Reported measurements

Experiment gives Y2Fe14B (tetragonal, P42/mnm, 68 atoms per cell) a volume of the unit cell of 922.2 Å³.

Experiments find that ZnRh (Pm-3m, Z = 1, X-ray diffraction) has a volume of the unit cell of 27.24 Å³.

Experiments find that Cu6WSnS8 (kiddcreekite, cubic, F-43m, Z = 4) has a volume of the unit cell of 1266 Å³.

Experiment gives K2TiF6 (P-3m1, 9 atoms per cell, diffraction) a volume of the unit cell of 131.7 Å³.

Experiment gives Ba2NaReO6 (Fm-3m, 40 atoms per cell, diffraction) a volume of the unit cell of 567.3 Å³.

Experiment gives LiCrO2 (R-3m, hexagonal axes, 12 atoms per cell, powder XRD) a volume of the unit cell of 104.9 Å³.

Experiment gives ZnFe2O4 (spinel, Fd-3m, 56 atoms per cell, X-ray powder diffraction) a volume of the unit cell of 601.4 Å³.

Experiment gives ZnHg3S2Cl4 (hexagonal, P63mc, 20 atoms per cell) a volume of the unit cell of 494.8 Å³.

Experiment gives BaCeC2O6F (R3m, hexagonal axes, 66 atoms per cell, diffraction) a volume of the unit cell of 855 Å³.

Experiments find that CaMoO4 (H0_4, I41/a, Z = 4) has a volume of the unit cell of 314.7 Å³.

Experiments find that La4MnSe6O (P63mc, Z = 2, 153 K, X-ray diffraction) has a volume of the unit cell of 583.4 Å³.

Experiment gives N2H10PO4F (P21/c, 72 atoms per cell, diffraction) a volume of the unit cell of 662.1 Å³.

Experiment gives Na5Al3F14 (K7_5, P4/mnc, 44 atoms per cell) a volume of the unit cell of 511.5 Å³.

Experiments find that BaTiO3 (tetragonal perovskite, P4mm, Z = 1, polycrystal, XRD) has a volume of the unit cell of 64.35 Å³.

Experiments find that Pb3O4 (tetragonal, P42/mbc, 28 atoms per cell) has a volume of the unit cell of 509 Å³.

Experiments find that UMn2 (C15, Fd-3m, 24 atoms per cell, X-ray diffraction) has a volume of the unit cell of 367.5 Å³.